HSE06+D3 predicts that ottemannite Sn2S3 has a calculated minimum direct energy gap of 1.11 eV, a crystal density of 4.97 g cm⁻³ and a ΔE vs. competing phases of 2 meV/atom. Measurements on it find a density of 4.87 g/cm³ (ottemannite, synthetic).

HSE gives Zn2P2O7 in P-1, triclinic a calculated minimum direct energy gap of 6.53 eV and a calculated band gap with SOC of 6.03 eV.

r²SCAN+rVV10 predicts that Tl2ZrS3 in P2_1/m, monoclinic has a calculated minimum direct energy gap of 1.02 eV and a calculated band gap with SOC of 1.01 eV.

HSE gives Yb2UTaO6 in C2/m a calculated minimum direct energy gap of 0.88 eV.

HSE gives Ba2BiScO6 in Fm-3m a calculated minimum direct energy gap of 3.55 eV and a calculated band gap with SOC of 3.55 eV.

r²SCAN predicts that K2LiAsF6 in Fm-3m has a calculated minimum direct energy gap of 5.31 eV.

HSE gives La3Bi5O12 in I-43m, cubic a calculated minimum direct energy gap of 3.91 eV, a calculated band gap with SOC of 3.83 eV and a calculated minimum vertical band gap in the presence of SOC of 3.83 eV.

HSEsol predicts that AgMgGaSe3 in Cm, monoclinic has a calculated minimum direct energy gap of 1.26 eV, a calculated band gap with SOC of 1.20 eV, a crystal density of 4.90 g cm⁻³ and a ΔE vs. competing phases of 36 meV/atom.

HSE predicts that K5LiBi2 in P6_3/mmc, hexagonal has a calculated minimum direct energy gap of 0.56 eV, a calculated band gap with SOC of 0.07 eV and a calculated minimum vertical band gap in the presence of SOC of 0.07 eV.

HSE gives SrMgIrO6 in P312, trigonal a calculated minimum direct energy gap of 0.83 eV.

G0W0 from r²SCAN predicts that NaInSe2 in R-3m, rhombohedral (on the r2SCAN structure) has a calculated minimum direct energy gap of 2.51 eV.

HSE predicts that C14H12Br2N8O4Pd in P-1, triclinic has a calculated minimum direct energy gap of 2.72 eV and a calculated band gap with SOC of 2.66 eV.

HSE gives HfS2Br2 in C2/m, monoclinic a calculated minimum direct energy gap of 2.61 eV.

r²SCAN+rVV10 gives C20H14CdN16S2 in P-1, triclinic a calculated minimum direct energy gap of 2.87 eV.

HSE predicts that C13H13ClN2O3 in P2_1, monoclinic has a calculated minimum direct energy gap of 3.74 eV and a calculated band gap with SOC of 3.65 eV.

HSE gives C10H12CoN6O6 in C2/c a calculated minimum direct energy gap of 3.15 eV.

HSE predicts that YPdF7 in P2_1/c, monoclinic has a calculated minimum direct energy gap of 4.12 eV and a calculated band gap with SOC of 4.09 eV.

r²SCAN+D3 predicts that CuNb3O8 in P2_1/c, monoclinic has a calculated minimum direct energy gap of 0.93 eV. Experimentally, it has a smallest direct gap of 1.45 eV (powder, optical absorption edge).

HSE predicts that Rb3KW2S8 in P-3m1 has a calculated minimum direct energy gap of 3.01 eV, a calculated band gap with SOC of 2.93 eV and a calculated minimum vertical band gap in the presence of SOC of 3.00 eV.

HSE gives SiC in P-6m2, hexagonal a calculated minimum direct energy gap of 3.83 eV. In experiments on SiC (3C, F-43m), the smallest direct gap is 6.0 eV (298 K).

HSE gives KHBr in C2/m, monoclinic a calculated minimum direct energy gap of 6.20 eV and a calculated band gap with SOC of 6.12 eV.

HSE predicts that AlTaVO6 in P4_2nm, tetragonal has a calculated minimum direct energy gap of 3.19 eV and a calculated band gap with SOC of 3.09 eV.

r²SCAN+U+rVV10 gives CsMnI2Br in I4cm, tetragonal a calculated minimum direct energy gap of 3.08 eV and a calculated band gap with SOC of 2.80 eV.

HSE predicts that Tb4OsCl4 in C2/c, monoclinic (remark: 4f levels left out) has a calculated minimum direct energy gap of 1.22 eV, a calculated band gap with SOC of 1.06 eV and a calculated minimum vertical band gap in the presence of SOC of 1.12 eV.